MnCo2Ni8 in C2/m / DFT-r2SCAN / mean atomic volume: 11 A^3/atom
Y$_5$SbSe$_5$ in C2/m, monoclinic / r²SCAN+rVV10 / calculated band gap: 0.0 eV
CaFeV(P$_2$O$_7$)$_2$ in P1, triclinic / r²SCAN+U and HSE06 (remark: signs depend on the cell's orientation) / piezoelectric charge coefficient d11: -0.3 pC/N / piezoelectric charge coefficient d12: -2.2 pC/N / piezoelectric charge coefficient d13: 3.3 pC/N / piezoelectric charge coefficient d14: 0.9 pC/N / piezoelectric charge coefficient d15: -3.3 pC/N / piezoelectric charge coefficient d16: 5.0 pC/N
Cu$_3$Nb$_2$O$_8$ (copper niobium oxide) in P$\bar{1}$, triclinic, 300 K / DFT-r2SCAN / lattice component of thermal conductivity (κ$_l$): 3.6 W/m·K / κ$_L$ (isotopically pure): 3.6 W/m·K / lattice thermal conductivity at a crystallite size of 100 nm: 2.9 W/m·K / lattice component of thermal diffusivity: 1.5 mm²/s / volumetric heat capacity at constant volume: 2.41 MJ/(m³ K) / heat-capacity-weighted anharmonic linewidth (% of frequency): 3.3 [lab value: thermal conductivity = 6.1 W/(m K) (polycrystal, 95% dense, 295 K, xenon flash)]
Nb-V-Cu compound NbVCu in P2$_1$/m, monoclinic / DFT-r2SCAN / second-order elastic constant C$_{44}$: 71.3 GPa / second-order elastic constant C$_{55}$: 57.1 GPa / second-order elastic constant C$_{66}$: 59.6 GPa / second-order elastic constant C$_{15}$: -4.9 GPa / second-order elastic constant C$_{25}$: 14.5 GPa / second-order elastic constant C$_{35}$: -16.8 GPa
AgGaP$_2$S$_6$ in C2, monoclinic, holes / r²SCAN+SOC / Seebeck coefficient at 900 K and a carrier concentration of 1e+18 cm⁻³: 743 uV/K / Seebeck coefficient at 900 K and a carrier concentration of 1e+19 cm⁻³: 552 uV/K / Seebeck coefficient at 900 K and a carrier concentration of 1e+20 cm⁻³: 355 uV/K / Seebeck coefficient at 900 K and a carrier concentration of 1e+21 cm⁻³: 167 uV/K
Cl10NaPu4 in I4/m / r²SCAN+U / saturation magnetic polarisation J$_s$: 0.66 T / degree of spin polarisation at the Fermi energy: 100 %
Ac$_2$CuUS$_6$ (actinium copper uranium sulfide) in C2/m, monoclinic / DFT-r2SCAN / ΔH$_f$: -1.8 eV/atom
C$_{18}$H$_{16}$FNO$_2$ in P2$_1$, monoclinic / r²SCAN+SOC / r2SCAN band gap with spin-orbit coupling: 3.19 eV
CsPb$_2$Po(CO$_3$)F in R3m, rhombohedral / HSEsol / calculated min. direct gap: 2.40 eV / crystallographic density D$_x$: 6.41 g cm⁻³
Sc2PtCuAl4 in Amm2 / DFT-r2SCAN / volume-normalised absorption cross-section of a small spherical particle in water over 400–700 nm: 16 μm²/μm³ / volume-normalised absorption cross-section of a small spherical particle in water over 700–1350 nm: 4.0 μm²/μm³
Cs2WI2Cl4 in I4/mmm / r²SCAN+U+rVV10 / calculated min. direct gap: 1.49 eV / calculated band gap including spin-orbit coupling: 1.25 eV